Simulation summary

crystal  space group  system  functional  remark  result  measured
CuAu-ordered InAlAs2  P-4m2  electrons  r2SCAN+SOC  -  highest power factor over relaxation time (with a coefficient of at least 100 microvolt per K, 300 K) 1.2 ×10¹⁰ W/(m K² s); highest power factor over relaxation time (with a coefficient of at least 100 microvolt per K, 600 K) 4.0 ×10¹⁰ W/(m K² s)  -
SrPdAg  No. 63  -  r²SCAN  -  field gradient Vzz (Sr) -5.57 ×10²¹ V/m²; field gradient's asymmetry (Sr) 0.23; quadrupole coupling size (Sr) 41.1 MHz; highest NQR line (Sr) 6.81 MHz; field gradient Vzz (Pd) 8.30 ×10²¹ V/m²; field gradient's asymmetry (Pd) 0.81  -
InAlGaNAs2  P1  -  mBEEF  -  density of states within about 0.4 eV of the Fermi level 0.062 states/eV per atom  -
SrZn$_2$Sb$_2$  No. 62  -  r2SCAN+rVV10  -  energy above hull 18 meV/atom; cohesive energy 2.76 eV/atom; density 5.90 g/cm³; formation energy with spin-orbit coupling -0.574 eV/atom  -
Bi4Ge3O12  I-43d  Ni on Ge's site  r2SCAN with HSE06 band edges  further charges may be stable  transition level above valence band (-2/-3) 4.37 eV; transition level above valence band (-3/-4) 4.68 eV; transition level below conduction band (-3/-4) 0.28 eV  -
Sr$_2$MgPt$_3$Ge$_4$  No. 115  -  r²SCAN  -  volume 20.2 Å³ per atom  -
ZrAuSn$_2$  No. 129  -  r²SCAN  -  interband ε2 (3 eV) 18; interband ε2 (5 eV) 9.0  -
La$_3$In$_5$O$_{12}$  No. 230  -  r²SCAN  -  shear modulus 53.3 GPa; Young's modulus 141 GPa; Poisson ratio 0.32; density 6.58 g/cm³; hydrostatic bulk modulus 131 GPa; universal anisotropy index 0.00  -
SrCoPdO$_6$  No. 162  [0001] axis strained uniaxially by +1%  r²SCAN  doubtful  energy relative to the unstrained cell 0.249 meV/atom  -
(1 1 4) Nb$_5$Si$_2$As surface  No. 140  -  r2SCAN+rVV10  -  surface energy 2.51 J/m²  -
CaZrWO$_6$  No. 163  -  r²SCAN  -  quadrupole coupling size (O) 0.759 MHz; highest NQR line (O) 0.226 MHz  -
Na3AlH6  P21/c  -  r²SCAN  -  elastic constant (C46) 3.4 GPa  -
PtV2S6  C2/m  at 3 GPa  rVV10  -  volume 17.1 Å³ per atom  -
Sr$_2$RhCuZn$_6$  No. 225  -  r²SCAN  -  nearest neighbours (Cu–Zn) 2.33 Å; nearest neighbours (Rh–Zn) 2.40 Å; nearest neighbours (Sr–Zn) 3.34 Å  -
K2Mn2US6  C2/m  -  r²SCAN  -  field gradient Vzz (K) -2.76 ×10²¹ V/m²; field gradient's asymmetry (K) 0.22; quadrupole coupling size (K) 4.03 MHz; highest NQR line (K) 2.03 MHz; field gradient Vzz (Mn) 1.44 ×10²¹ V/m²; field gradient's asymmetry (Mn) 0.45  -
Ca3Ge2N2  P21/m  -  r²SCAN  -  daylight through a 10 nm film 55 %; width of hyperbolic range 1.02 eV; mean interband ε2 from 800 to 2500 nm 1.5  -
VPt$_4$Zn$_3$  No. 123  -  r²SCAN  -  mean Bader charge (V) 1.23 e; mean Bader charge (Pt) -0.79 e; mean Bader charge (Zn) 0.64 e  -
SrSnO3  Cmcm  O vacancy, site 4c at 0 0.93 0.25  r2SCAN with HSE06 band edges  -  transition level above valence band (+2/+1) 2.75 eV; transition level below conduction band (+2/+1) 1.38 eV; transition level above valence band (+1/0) 2.88 eV; transition level below conduction band (+1/0) 1.25 eV  -
PbUV2O9  P21/c  -  r²SCAN  -  energy above hull 0.0 meV/atom; cohesive energy 5.94 eV/atom; density 5.81 g/cm³; formation energy with spin-orbit coupling -2.599 eV/atom  density = 5.82 g/cm³
MgTi$_2$NiPt$_2$Zn$_2$  No. 115  -  r²SCAN  -  bulk modulus 157 GPa  -
C$_3$H$_4$LiN$_7$O  No. 2  temp. 300 K  r2SCAN+rVV10  -  lattice thermal diffusivity 1.8 mm²/s; isochoric heat capacity 1.81 MJ/(m³ K)  -
Ba$_2$CaBi$_2$  No. 36  -  r2SCAN and r2SCAN+rVV10  signs depend on the cell's orientation  ions' part of the Pockels coefficient (r23) 2.38 pm/V; ions' part of the Pockels coefficient (r42) 1.45 pm/V; ions' part of the Pockels coefficient (r33) -1.24 pm/V; ions' part of the Pockels coefficient (r13) 1.27 pm/V; ions' part of the Pockels coefficient (r51) 0.27 pm/V  -
La$_2$Ni$_2$Zn$_3$Al  No. 8  -  r²SCAN  -  unscreened plasma energy of free electrons 3.22 eV; least unscreened plasma energy over polarisations 2.57 eV; lowest plasmon 13.05 eV; sunlight absorbed by an opaque piece 41 %; daylight through a 10 nm film 19 %; width of hyperbolic range 0.00 eV  -
Y$_2$MgAu$_3$  No. 164  -  r²SCAN  -  colour CIELAB (L*) 76; colour CIELAB (a*) 8; colour CIELAB (b*) 12; colour CIELAB (C*) 14  -
gadolinium orthoaluminate  No. 206  -  an estimate of Ce³⁺'s light (PBEsol ΔSCF and a learned potential's force constants)  -  estimated Stokes shift of Ce³⁺ 0.27 eV; estimated width of each of Ce³⁺'s two emission bands at 300 K 221 meV  -
C11H8Cl2N2O2  P-1  -  r2SCAN+rVV10  -  hole mass (at 17° from b) 2.7 m_e; hole mass (at 17° from the normal to the bc plane) 5.0 m_e  -
KAg$_3$Mn(CN)$_6$  No. 149  -  r²SCAN  -  rms displacement along one axis at 0 K (K) 0.069 Å; rms displacement along one axis at 0 K (Ag) 0.059 Å; rms displacement along one axis at 0 K (Mn) 0.051 Å; rms displacement along one axis at 0 K (C) 0.079 Å; rms displacement along one axis at 0 K (N) 0.081 Å  -
TaSbSe$_4$  No. 12  -  r2SCAN+rVV10  -  resistivity times mean free path along worst axis 389 ×10⁻¹⁶ Ω m²  -
Ti3B4  Immm  -  r²SCAN  -  elastic constant (C44) 219 GPa; elastic constant (C55) 236 GPa; elastic constant (C66) 251 GPa  -
MgPd$_6$Ag$_5$  No. 65  -  r²SCAN  -  energy of formation -0.19 eV per atom  -
Nb$_2$RhIr  No. 123  -  r²SCAN  -  absorption of a small sphere in water (400 to 700 nm) 8.5 μm²/μm³; absorption of a small sphere in water (700 to 1350 nm) 5.8 μm²/μm³  -
MoTeS/PtSSe heterobilayer  -  -  HSE06 with r2SCAN's spin-orbit shift  -  computed lower sheet's gap 2.111 eV; computed upper sheet's gap 1.490 eV  -